Simulation summary

| formula | symmetry | system | functional | remark | result | measured |
|---|---|---|---|---|---|---|
| NaEu(SO4)2 | P21/m | - | r2SCAN meta-GGA | - | field gradient Vzz (Na) -0.86 ×10²¹ V/m²; field gradient's asymmetry (Na) 0.83; quadrupole coupling size (Na) 2.16 MHz; highest NQR line (Na) 1.20 MHz | - |
| Cu5O4(PO4)2 | P-1 | (100) slab, outermost layer O (out of 3 O), subsurface O, a half-occupied layer of P, 2 O (out of 3 O) and O, from the bulk band edges | r2SCAN meta-GGA | - | surface electron affinity 8.39 eV | - |
| CsRu2As2 | I4/mmm | (101) surface, 7.7 Å film | DFT (PBEsol) | - | density of states within about 0.2 eV of the Fermi level 0.762 states/eV per atom | - |
| Zn3FeInO6 (zinc iron indium oxide) | R3m | - | r²SCAN+U | - | elastic constant (C11) 243 GPa; elastic constant (C12) 145 GPa; elastic constant (C13) 111 GPa; elastic constant (C33) 255 GPa; elastic constant (C44) 47.8 GPa; elastic constant (C14) -4.7 GPa | - |
| As2O5 (arsenic pentoxide) | P41212 | V_As, 4a position with (x, y, z) = (0.1, 0.1, 0) | r²SCAN with HSE06 band edges | - | transition level above valence band (+3/+2) 0.99 eV; transition level below conduction band (+3/+2) 2.69 eV; transition level above valence band (+2/+1) 1.08 eV; transition level below conduction band (+2/+1) 2.60 eV; transition level above valence band (+1/0) 1.76 eV; transition level below conduction band (+1/0) 1.92 eV | - |
| TiTa4Mo intermetallic | C2/m | - | r2SCAN meta-GGA | - | states at the Fermi level 1.19 per eV per atom | - |
| CsTc(SO4)2 | P-3 | - | r2SCAN meta-GGA | - | energy of formation -1.58 eV/atom | - |
| NaLa(SO4)2 | P-1 | holes | HSE06 + spin-orbit coupling | The holes are so heavy that they may hop rather than move in bands, which the calculation assumes | Seebeck coefficient at 900 K (doping 1e+18 per cm³) 798 μV/K; Seebeck coefficient at 900 K (doping 1e+19 per cm³) 600 μV/K; Seebeck coefficient at 900 K (doping 1e+20 per cm³) 401 μV/K; Seebeck coefficient at 900 K (doping 1e+21 per cm³) 201 μV/K | - |
| Ca4Ni3CoSi8O24 | P2 | - | r²SCAN+U | - | bulk modulus 124 GPa | - |
| LiTiO2 | Fddd | - | r²SCAN+U | - | hole mass (along c) 1.7 m_e; hole mass (along a) 4.9 m_e; hole mass (along b) 16 m_e | - |
| Mg2TcGa3 intermetallic | R-3m | - | r2SCAN meta-GGA | - | quadrupole coupling size (Tc) 6.84 MHz; highest NQR line (Tc) 1.14 MHz; field gradient Vzz (Ga) -14.4 ×10²¹ V/m²; field gradient's asymmetry (Ga) 0.13; quadrupole coupling size (Ga) 59.4 MHz; highest NQR line (Ga) 29.8 MHz | - |
| La2MnN3 (lanthanum manganese nitride) | Immm | - | r2SCAN meta-GGA | - | net moment 0.00 μB/atom | - |
| Pb2O3 (lead sesquioxide) | R-3c | - | r²SCAN + spin-orbit coupling | - | valence spin splitting 0.00 meV; valence spin splitting coefficient α 0.00 eV Å; conduction spin splitting 0.00 meV; conduction spin splitting coefficient α 0.00 eV Å | - |
| V2O5 (vanadium pentoxide) | Pbam | - | r2SCAN meta-GGA | - | field gradient Vzz (V) 5.66 ×10²¹ V/m²; field gradient's asymmetry (V) 0.50; quadrupole coupling size (V) 7.12 MHz; highest NQR line (V) 1.49 MHz | V2O5 (Pmmn): field gradient asymmetry 0.04 (for V, by nuclear magnetic resonance, on a single crystal), quadrupole coupling 0.805 MHz (for V, for ⁵¹V, by nuclear magnetic resonance, on a single crystal) |
| HNiOCl | R3m | (010) slab, 8.1-Å-thick slab | DFT (PBEsol) | - | surface electron affinity 5.61 eV | - |
| CsCeAuS3 (cesium cerium gold sulfide) | P21/m | - | r²SCAN+rVV10 | - | electrons per atom (filled shells, Cs 5p) 6.0; band centre from the valence band top (filled shells, Cs 5p) -8.03 eV; electrons per atom (filled shells, Au 5d) 9.6; band centre from the valence band top (filled shells, Au 5d) -3.46 eV; electrons per atom (filled shells, Ce 5d) 2.2; electrons per atom (filled shells, Ce 4f) 1.0 | - |
| Ir2(SO4)3 (iridium(III) sulfate) | R-3 | - | r2SCAN meta-GGA | - | elastic constant (C15) 8.9 GPa | - |
| SrBi2O4 | C2/m | - | r²SCAN+rVV10 | - | bulk modulus 31 GPa | - |
| kyawthuite (bismuth antimonate) | C2/c | electrons in the conduction band | r²SCAN + spin-orbit coupling | - | Seebeck coefficient at 300 K (doping 1e+18 per cm³) -523 μV/K; Seebeck coefficient at 300 K (doping 1e+19 per cm³) -326 μV/K; Seebeck coefficient at 300 K (doping 1e+20 per cm³) -141 μV/K; Seebeck coefficient at 300 K (doping 1e+21 per cm³) -31 μV/K | - |
| orthorhombic SiS2 | Ibam | - | GW (G0W0@r²SCAN) | - | calculated band gap 4.92 eV | - |
| Ag2ICl | P4/mmm | - | vdW-DF3-opt2 | - | calculated band gap 0.39 eV | - |
| wurtzite MgS | P63mc | - | r2SCAN meta-GGA | - | elastic constant (C11) 90.7 GPa; elastic constant (C12) 49.9 GPa; elastic constant (C13) 42.8 GPa; elastic constant (C33) 87.5 GPa; elastic constant (C44) 20.0 GPa | - |
| RuCu3Al4 intermetallic | P4/mmm | - | r2SCAN meta-GGA | - | bulk modulus 156 GPa | - |
| Mg3RuO6 (magnesium ruthenium oxide) | R-3 | - | r2SCAN meta-GGA | - | plasma frequency 1.20 eV; rms Fermi velocity 1.41 ×10⁵ m/s; resistivity times mean free path 50.6 ×10⁻¹⁶ Ω m²; lowest plasma frequency 1.19 eV; highest plasma frequency 1.22 eV; resistivity times mean free path along best axis 47.3 ×10⁻¹⁶ Ω m² | - |